Calculated properties

Ti8CuAg3 (P4/mmm) / r2SCAN meta-GGA / volume 16.6 Å³ per atom
ordered Cd0.5Hg0.5Se (P3m1) / r2SCAN meta-GGA (remark: doubtful: the gap is so narrow that the bands may be crossed or inverted) / computed smallest direct gap 0.051 eV
C28H16N2 (C2/c), applied [010]–[001] shear of +1.2% / r2SCAN+D3(BJ) (remark: doubtful) / electron effective mass 4.25 electron masses
Os(0001) on a NbN(110) (rock salt structure) substrate / r2SCAN+rVV10 / work of separation 4.48 J/m² / work of adhesion (at most twice the metal's surface energy) 4.48 J/m² / contact angle 76.7 degrees / spacing 2.13 Å
α-SrSiO3 (C2/c) / r2SCAN meta-GGA / band gap's slope at 300 K -1.12 meV/K / band gap's zero point shift -642 meV / band gap's shift at 300 K -845 meV / band gap's change from 0 to 300 K -203 meV / mean electronic permittivity 2.60
rock salt LaS (Fm-3m) / DFT-LDA / isotropic shear modulus 44.0 GPa / isotropic Young's modulus 115 GPa / isotropic Poisson's ratio 0.301 / elastic constant C11 235 GPa / elastic constant C12 26.3 GPa / elastic constant C13 26.3 GPa
HfO2(110) (Fm-3m) grown on BaTiO3(010) (Amm2) / r2SCAN+rVV10 / work of separation 1.96 J/m² / shortest distance across 1.92 Å / interface dipole 0.745 eV
K5AuBi2 (R-3m) / HSE06 hybrid DFT / computed widest gap near the Fermi level 0.810 eV / computed gap between filled and empty levels 0.810 eV
Zr6AgAu (Pm-3), 197Au Mössbauer effect / r2SCAN meta-GGA / quadrupole splitting (Au) 0.00 mm/s
Cs(O2)4 (C2/m) / HSE06 hybrid DFT / computed least direct gap 0.12 eV
CuSiPS (R3m) / PET-OMAD-S (machine-learned potential) / elastic constant C44 40.18 GPa / Poisson's ratio (Hill average) 0.309 / longitudinal speed of sound in a polycrystal 6.442 km/s / transverse speed of sound in a polycrystal 3.384 km/s / elastic Debye temperature 434.8 K
Sr3Y2BiCu3FeO12 (Amm2) / HSE06 hybrid DFT / sizes of the largest moments within atomic spheres (Fe) 3.78 μB / sizes of the largest moments within atomic spheres (Cu) 0.69 μB / sizes of the largest moments within atomic spheres (O) 0.21 μB
ordered In0.5Ga0.5Se0.75Te0.25 (Pm) / r2SCAN+D3(BJ) / lattice constant a 6.838 Å / lattice constant b 3.967 Å / lattice constant c 16.81 Å / density 5.344 g/cm³ / mean distance to the nearest neighbour 2.580 Å / β of the conventional cell 90.88 °
2H-MoS2 (P63/mmc), holes / PBEsol on HSE06 bands / drift mobility at 300 K (a) 500 cm²/(V s) / drift mobility at 300 K (c) 240 cm²/(V s)
Nb4AlN3 (P63/mmc) / r2SCAN meta-GGA / density of states within about 0.4 eV of the Fermi level 0.421 states/eV per atom
ordered Cd0.25Zn0.75O (R-3m), with the lattice vectors of MgZn3O4 / HSE06 hybrid DFT / computed smallest direct gap 2.369 eV; vs experiment: Cd0.25Zn0.75O (alloy, P63mc): band gap = 2.46 eV (film, near-band-edge luminescence)
Ti2Ni2Pd2InAl (P-4m2) / r2SCAN meta-GGA / mean Bader basin volume (Ti) 10.0 Å³ / mean Bader basin volume (Ni) 15.7 Å³ / mean Bader basin volume (Pd) 20.2 Å³ / mean Bader basin volume (In) 17.0 Å³ / mean Bader basin volume (Al) 7.3 Å³
La4ZnTe3 (Cmmm) / r2SCAN+rVV10 / magnetic moment 0.00 μB per atom
BaCu2S2 (I4/mmm) / r2SCAN meta-GGA / magnetic moment 0.00 μB per atom
Ni3ZnGa3 (Ia-3d) / r2SCAN meta-GGA / bulk modulus 152 GPa
LaCoGa5 (P4/mmm) / r2SCAN meta-GGA / volume 18.4 Å³ per atom
TlHfH2Cl8 (C2/m) / r2SCAN+rVV10 / field gradient Vzz (H) 1.77 ×10²¹ V/m² / field gradient's asymmetry (H) 0.05 / quadrupole coupling size (H) 0.122 MHz / highest NQR line (H) 0.093 MHz
MgCo4In6 (I-42m) / r2SCAN meta-GGA / log moment slope with log volume 0.86 / hydrostatic bulk modulus 80.9 GPa
ordered In0.5Ga0.5P (Pmc2_1) / DD-r2SCANH with spin-orbit coupling / computed band gap 1.98 eV; vs experiment: In0.5Ga0.5P (phase not stated): band gap = 1.8 eV